{"formula": "Co3Se4 (C2/m, Z = 2, diffraction)", "source": "measured", "unit cell volume [Å³]": 228.1}
{"formula": "CsErS2 (R-3m, hexagonal axes, Z = 3)", "source": "measured", "unit cell volume [Å³]": 339.3}
{"formula": "ZnS (12R, R3m, Z = 12, hexagonal axes)", "source": "measured", "unit cell volume [Å³]": 473.1}
{"formula": "Ge3Bi4O12 (I-43d, 76 atoms per cell, diffraction)", "source": "measured", "unit cell volume [Å³]": 1166}
{"formula": "HoPtIn (P-62m, Z = 3, single crystal, single-crystal X-ray diffraction)", "source": "measured", "unit cell volume [Å³]": 190}
{"formula": "ErRhIn5 (P4/mmm, 7 atoms per cell, single crystal, single-crystal X-ray diffraction)", "source": "measured", "unit cell volume [Å³]": 155.1}
{"formula": "Ba(CuSb)2 (I4/mmm, 30 atoms per cell, powder XRD)", "source": "measured", "unit cell volume [Å³]": 703}
{"formula": "Rb2MnP2S6 (P21/c, 22 atoms per cell, 293 K, diffraction)", "source": "measured", "unit cell volume [Å³]": 567.8}
{"formula": "C2H6B5O2 (P-1, Z = 2, 153 K, diffraction)", "source": "measured", "unit cell volume [Å³]": 290}
{"formula": "NiS (millerite, R3m, hexagonal axes, 18 atoms per cell)", "source": "measured", "unit cell volume [Å³]": 251.8}
{"formula": "Na3As (Na3As type, P63/mmc, Z = 2)", "source": "measured", "unit cell volume [Å³]": 201.4}
{"formula": "CoSi2 (cubic, Fm-3m, 12 atoms per cell)", "source": "measured", "unit cell volume [Å³]": 154.4}
{"formula": "Ni2MnIn (L21, Fm-3m, Z = 4, 298 K)", "source": "measured", "unit cell volume [Å³]": 223.5}
{"formula": "CsNO3 (II (trigonal), P31, Z = 9, 298 K)", "source": "measured", "unit cell volume [Å³]": 801.2}
{"formula": "CaFFeAs (ZrCuSiAs type, P4/nmm, Z = 2, single crystal, single-crystal X-ray diffraction)", "source": "measured", "unit cell volume [Å³]": 128.9}
{"formula": "KCoF3 (E2_1 (perovskite type), Pm-3m, 5 atoms per cell)", "source": "measured", "unit cell volume [Å³]": 67.92}
{"formula": "Cs2TiI6O18 (R-3, hexagonal axes, 81 atoms per cell, 296 K, diffraction)", "source": "measured", "unit cell volume [Å³]": 1373}
{"formula": "RbMgPH12O10 (Pmn21, 50 atoms per cell, 293 K, diffraction)", "source": "measured", "unit cell volume [Å³]": 484.2}
{"formula": "Lu2SiO5 (C2/c, 64 atoms per cell, 293 K, diffraction)", "source": "measured", "unit cell volume [Å³]": 821.7}
{"formula": "KCr2AgO7 (Pnma, Z = 4, diffraction)", "source": "measured", "unit cell volume [Å³]": 676.6}
{"formula": "MgCO3 (calcite type, R-3c, hexagonal axes, Z = 6, single crystal, 300 K, hexagonal setting, single-crystal X-ray diffraction)", "source": "measured", "unit cell volume [Å³]": 279.3}
{"formula": "Ba2PrCu3O7 (Pmmm, Z = 1, diffraction)", "source": "measured", "unit cell volume [Å³]": 180.1}
{"formula": "CuInP2Se6 (P-31c, 20 atoms per cell, powder, X-ray diffraction)", "source": "measured", "unit cell volume [Å³]": 473.9}
{"formula": "AuAl2 (fluorite, Fm-3m, 12 atoms per cell)", "source": "measured", "unit cell volume [Å³]": 215.8}